Values from experiment

compound	unit cell volume (experimental) [Å³]
C8H20Cl2CoN4O4 (P-1, Z = 1, 150 K, diffraction)	399.1
SiO2 (β-cristobalite, Fd-3m, Z = 8, pseudocubic)	360.9
ZrSiO4 (I41/amd, 24 atoms per cell, diffraction)	262.5
MnTiO3 (LiNbO3 structure (MnTiO3 II), R3c, hexagonal axes, 30 atoms per cell)	321.4
Tb2Ru2O7 (Fd-3m, Z = 8, neutron diffraction)	1063
NaBH4 (tetragonal, P42/nmc, 12 atoms per cell, 78 K, body-centred cell, X-ray diffraction)	112
GdCu (Pm-3m, 2 atoms per cell, diffraction)	42.95
Tl2Pd (I4/mcm, 12 atoms per cell, diffraction)	259
AlICl6 (P21, Z = 2, diffraction)	460.1
Cu2O (Pn-3m, 6 atoms per cell, diffraction)	76.87
CuFeSb (P4/nmm, 6 atoms per cell, polycrystal, 300 K, structure refinement)	95.82
YbNi4Au (MgSnCu4 type, F-43m, 24 atoms per cell, X-ray powder diffraction)	338.5